Simulation summary

| compound | symmetry | system | measured | theory | remark | result |
|---|---|---|---|---|---|---|
| rock-salt ScS | Fm-3m | at 5 GPa | - | PET-OMAD-S (machine-learned potential) | - | G_Hill 64.82 GPa; Young's modulus E in the Hill approximation 166.0 GPa; single-crystal elastic constant C11 323.2 GPa; single-crystal elastic constant C12 27.28 GPa; single-crystal elastic constant C44 34.50 GPa; Poisson's ratio (Voigt–Reuss–Hill average) 0.280 |
| MgGeN2 | R-3m | - | - | PBE+D3(BJ) | without LO-TO splitting | top zone-centre optical mode 667 cm⁻¹ |
| rock-salt ZrC | Fm-3m | at 2 GPa | ZrC (Fm-3m) at ambient pressure: volume = 12.98 Å³/atom (298 K, diffraction) | DFT (PBEsol) | - | volume 12.6 Å^3/atom |
| BOF | Pca2_1 | - | - | r²SCAN+D4 | - | E_exf per unit area 10.2 meV/Å^2 |
| MgLi2 | Fd-3m | - | - | DFT (PBEsol) | - | ρ_calc 1.075 g/cm3; mean nearest-neighbor separation 2.911 Å; cell parameter a 7.785 Å; average distance from the Li site to its 6 nearest neighbors 2.752 Å |
| CuBaAs | P-6m2 | - | - | DFT (PBEsol) | without LO-TO splitting | top zone-centre optical mode 192 cm⁻¹ |
| sphalerite ZnSe | - | - | bulk modulus = 60 GPa (zincblende) | PET-OMAD-S (machine-learned potential) | - | B0 62 GPa |
| Li2MgGa | F-43m | - | - | r2SCAN meta-GGA | - | spectral width of the transparent region above the lowest plasmon frequency 0.24 eV; energy width of the hyperbolic regime 0.00 eV; chroma √(a*² + b*²) 31; L* colour parameter 70; a* -14; CIE 1976 colour parameter b* -28 |
| Bi2MgHfO6 | R3 | - | - | HSE06 hybrid DFT | - | calculated Eg (direct) 4.31 eV |
| BaSrZr2O6 | Amm2 | - | - | DFT (PBEsol) | doubtful | hole effective mass mh* harmonically averaged over directions 1.311 m_e |
| ZrRu2Be | Fm-3m | - | - | r2SCAN meta-GGA | - | ρ_calc 8.84 g/cm3; cohesive energy Ec 5.79 eV/atom; electronic DOS g(EF) 0.99 per eV per atom |
| CsNbMo2S6 | P-62m | - | - | r²SCAN+rVV10 | - | shear modulus 24 GPa; elastic modulus (E) 62 GPa |